First-principles data

orthorhombic Zr<sub>4</sub>C<sub>3</sub>O [Cmmm], at the lattice parameters of Ti<sub>4</sub>C<sub>3</sub>O by HSE06 → density of states within about 0.2 eV of the Fermi level 0.162 states/eV per atom
orthorhombic BaScMg [Imma] by r²SCAN → density of states within about 0.2 eV of the Fermi level 1.324 states/eV per atom, Drude plasma energy (mean over directions) 2.421 eV, resistivity times mean free path, ρλ (mean over directions) 22.89 10⁻¹⁶ Ω m²
α-WB [I41/amd], +4.5% uniaxial strain along [100] by r²SCAN+rVV10 → density of states within about 0.2 eV of the Fermi level 0.294 states/eV per atom, energy relative to the unstrained cell 26.27 meV/atom, uniaxial stress, positive in tension 17.50 GPa
ZrSn5Ga2O2 [Amm2] by HSE06 (remark: doubtful) → density of states within about 0.2 eV of the Fermi level 0.268 states/eV per atom
tetragonal Hg<sub>4</sub>LaCd [P4/mmm] by r²SCAN → density of states within about 0.2 eV of the Fermi level 0.592 states/eV per atom
A15 V<sub>3</sub>Sb by HSE06 → density of states within about 0.2 eV of the Fermi level 0.299 states/eV per atom
tetragonal Ta<sub>4</sub>WRe [P4/mmm] by HSEsol → density of states within about 0.2 eV of the Fermi level 0.527 states/eV per atom
D019 Ti<sub>3</sub>Sn [P6<sub>3</sub>/mmc] by GGA-PBEsol → density of states within about 0.2 eV of the Fermi level 1.078 states/eV per atom
trigonal ZrTiSe<sub>2</sub>Te<sub>2</sub> [P3m1], under uniaxial strain of +1% in the [11-20] direction by r²SCAN+D3(BJ) → density of states within about 0.2 eV of the Fermi level 0.273 states/eV per atom, energy relative to the unstrained cell 0.651 meV/atom, uniaxial stress, positive in tension 0.839 GPa
tetragonal Ti<sub>2</sub>MnIn [P4/mmm], 8 GPa by LDA → density of states within about 0.2 eV of the Fermi level 0.427 states/eV per atom, mean Fermi velocity 2.606 10⁵ m/s
FeAl [Imma], at 6 GPa by r²SCAN+SOC (remark: doubtful: the cells may differ in a second way, such as a distortion that only some of them made, so their differences needn't come from the stated change) → density of states within about 0.2 eV of the Fermi level 0.706 states/eV per atom, largest spin moment on one atom 2.273 μB, largest orbital moment on one atom, in size 0.059 μB; vs lab value: FeAl (Pm-3m) at ambient pressure: ordered moment 0 μB (for Fe)
W7Ag [C2/m] by AM05 → density of states within about 0.2 eV of the Fermi level 0.501 states/eV per atom